First-principles data

According to DFT-r2SCAN, Li2CeP2 (P-3m1) has a phonon entropy Sph(50 K) of 7.5 J/(mol K), a phonon entropy Sph(100 K) of 30.5 J/(mol K), a phonon entropy Sph(200 K) of 83.0 J/(mol K), a phonon entropy Sph(298 K) of 124.0 J/(mol K), a phonon entropy Sph(600 K) of 205.5 J/(mol K) and a phonon entropy Sph(1000 K) of 268.0 J/(mol K).
According to r2SCAN+rVV10, CsYbGaTe3 (Cmcm) has an energy above the convex hull of 28 meV atom⁻¹, a cohesive energy per atom of 3.44 eV per atom, a DOS(EF) of 0.70 per eV per atom, a Sommerfeld constant without mass enhancement of 9.90 mJ/(mol K²), a ρ_calc of 5.71 g cm⁻³ and an energy of formation including the spin-orbit interaction of -1.176 eV per atom.
According to r2SCAN+rVV10, harmonic, at constant volume, Hf4Be2GeSiTe2 (Imm2) has a constant-volume heat capacity at 298 K (r2SCAN, harmonic approximation) of 217 J/(mol K).
According to PET-OMAD-S (machine-learned potential), Heusler ZrCu₂In has a lowest zone-center optical phonon frequency (negative if imaginary) of 130.6 cm^-1, an average linear CTE at 300 K of 14.26 ×10⁻⁶ K⁻¹, a mean Gruneisen parameter ⟨γ⟩ (300 K) of 2.050, a heat capacity at constant pressure (300 K) of 98.48 J/(mol K) and a standard entropy at 298.15 K of 150.72 J/(mol K).
At the DFT-r2SCAN level, orthorhombic Sc₅ZrPd₆ (Immm) shows an energy above the convex hull of 20 meV atom⁻¹, a cohesive energy per atom of 5.05 eV per atom, a DOS(EF) of 0.73 per eV per atom, a Sommerfeld constant without mass enhancement of 20.6 mJ/(mol K²) and a ρ_calc of 7.31 g cm⁻³.
According to PBEsol+DMFT, HfTiVTe6 (P3m1) (-0.8% biaxial strain in the (0001) plane) has an electronic specific heat coefficient Cel/T of 26.919 mJ/(mol K²).
At the a learned potential, harmonic, on a structure that the potential relaxed and DFT didn't level, YScHfSe5 (C2) shows a first phononic band gap edge ratio from a machine-learned interatomic potential (upper/lower, 1 when there is no gap) of 1, an EZP (ML potential) of 28.1 meV atom⁻¹ and a harmonic lattice entropy at 298 K from ML force field phonons of 289.6 J/(mol K).
According to PBEsol+DMFT, orthorhombic VCoGe (Pnma) has an electronic specific heat coefficient Cel/T of 4.095 mJ/(mol K²).
At the PBEsol+DMFT level, tetragonal FeCo₂AlC (P4/mmm) (-1% biaxial strain in the (100) plane) shows an electronic specific heat coefficient Cel/T of 20.990 mJ/(mol K²).
According to PBEsol+DMFT, ZrRhCuSi2 (I-4m2) has an electronic specific heat coefficient Cel/T of 6.285 mJ/(mol K²).
According to r2SCAN+U, tetragonal CdMn₂O₄ (I4₁/amd) has a heat capacity at constant volume (50 K) of 21.7 J/(mol K), a heat capacity at constant volume (100 K) of 55.3 J/(mol K), a heat capacity at constant volume (200 K) of 107.8 J/(mol K), a heat capacity at constant volume (298 K) of 135.1 J/(mol K), a heat capacity at constant volume (600 K) of 163.1 J/(mol K) and a heat capacity at constant volume (1000 K) of 170.1 J/(mol K).
According to DFT-r2SCAN, monoclinic AgPu₂F₈ (C2/m) has an energy above the convex hull of 42 meV atom⁻¹, a cohesive energy per atom of 4.99 eV per atom, a DOS(EF) of 0.68 per eV per atom, a Sommerfeld constant without mass enhancement of 17.7 mJ/(mol K²), a ρ_calc of 7.80 g cm⁻³ and an energy of formation including the spin-orbit interaction of -3.505 eV per atom.
At the PET-OMAD-S (machine-learned potential) level, tetragonal CuIn₃P₂Se₂ (P-4m2) shows a lowest zone-center optical phonon frequency (negative if imaginary) of 48.69 cm^-1, an average linear CTE at 300 K of 6.132 ×10⁻⁶ K⁻¹, a mean Gruneisen parameter ⟨γ⟩ (300 K) of 0.731, a heat capacity at constant pressure (300 K) of 186.80 J/(mol K) and a standard entropy at 298.15 K of 288.80 J/(mol K).
At the DFT-r2SCAN level, trigonal Ti₆Ta₂Mo (P-3) shows an energy above the convex hull of 78 meV atom⁻¹, a cohesive energy per atom of 5.49 eV per atom, a DOS(EF) of 0.96 per eV per atom, a Sommerfeld constant without mass enhancement of 20.43 mJ/(mol K²), a ρ_calc of 8.02 g cm⁻³ and an energy of formation including the spin-orbit interaction of 0.024 eV per atom.
At the PBEsol+DMFT level, gamma'-MoC (P6₃/mmc) (at 4 GPa) shows an electronic specific heat coefficient Cel/T of 1.504 mJ/(mol K²). In the lab, MoC (phase not stated) at ambient pressure shows a Sommerfeld coefficient of 4.4 mJ/(mol K²) (nearly stoichiometric, composition closest to 1:1).
At the DFT-r2SCAN level, ilmenite-type MgSnO₃ shows an average linear CTE at 300 K of 7.142 ×10⁻⁶ K⁻¹, a mean Gruneisen parameter ⟨γ⟩ (300 K) of 1.257, a heat capacity at constant pressure (300 K) of 93.55 J/(mol K) and a standard entropy at 298.15 K of 79.85 J/(mol K).
At the DFT-r2SCAN level, monoclinic Y₂Mo₄O₁₅ (P2₁/c) shows a heat capacity at constant volume (50 K) of 84 J/(mol K), a heat capacity at constant volume (100 K) of 193 J/(mol K), a heat capacity at constant volume (200 K) of 323 J/(mol K), a heat capacity at constant volume (298 K) of 388 J/(mol K), a heat capacity at constant volume (600 K) of 475 J/(mol K) and a heat capacity at constant volume (1000 K) of 504 J/(mol K).
At the DFT-r2SCAN level, orthorhombic CuSi (Pnma) shows an energy above the convex hull of 127 meV atom⁻¹, a cohesive energy per atom of 4.21 eV per atom, a DOS(EF) of 0.13 per eV per atom, a Sommerfeld constant without mass enhancement of 0.62 mJ/(mol K²) and a ρ_calc of 5.62 g cm⁻³.
According to DFT-r2SCAN, Y3Mg3IrZn2 (P-62m) has an energy above the convex hull of 43 meV atom⁻¹, a cohesive energy per atom of 3.47 eV per atom, a DOS(EF) of 1.02 per eV per atom, a Sommerfeld constant without mass enhancement of 21.60 mJ/(mol K²), a ρ_calc of 5.50 g cm⁻³ and an energy of formation including the spin-orbit interaction of -0.402 eV per atom.
At the PBEsol+DMFT level, VFe4S4 (I4/m) shows an electronic specific heat coefficient Cel/T of 67.014 mJ/(mol K²).
According to PBEsol+DMFT, FePdAl2 (P4/mmm) has an electronic specific heat coefficient Cel/T of 2.724 mJ/(mol K²).
According to PET-OMAD-S (machine-learned potential), orthorhombic Au₂O₃ (Fdd2) has a lowest zone-center optical phonon frequency (negative if imaginary) of 86.91 cm^-1, an average linear CTE at 300 K of 5.587 ×10⁻⁶ K⁻¹, a mean Gruneisen parameter ⟨γ⟩ (300 K) of 0.569, a heat capacity at constant pressure (300 K) of 96.35 J/(mol K) and a standard entropy at 298.15 K of 110.30 J/(mol K). When it is measured, the heat capacity is 114 J/(mol K) (298 K) and the standard entropy is 125.5 J/(mol K) (298 K).
According to DFT-r2SCAN, zincospiroffite (Zn₂Te₃O₈) has a phonon entropy Sph(50 K) of 31 J/(mol K), a phonon entropy Sph(100 K) of 94 J/(mol K), a phonon entropy Sph(200 K) of 208 J/(mol K), a phonon entropy Sph(298 K) of 302 J/(mol K), a phonon entropy Sph(600 K) of 499 J/(mol K) and a phonon entropy Sph(1000 K) of 656 J/(mol K). Measurements on it find a standard entropy of 299.3 J/(mol K) (powder, 298.15 K, relaxation calorimetry).
At the DFT-r2SCAN level, Cu2CdSiS4 (I-42m) shows a heat capacity at constant volume (50 K) of 52.8 J/(mol K), a heat capacity at constant volume (100 K) of 102.4 J/(mol K), a heat capacity at constant volume (200 K) of 156.0 J/(mol K), a heat capacity at constant volume (298 K) of 176.0 J/(mol K), a heat capacity at constant volume (600 K) of 192.8 J/(mol K) and a heat capacity at constant volume (1000 K) of 196.8 J/(mol K).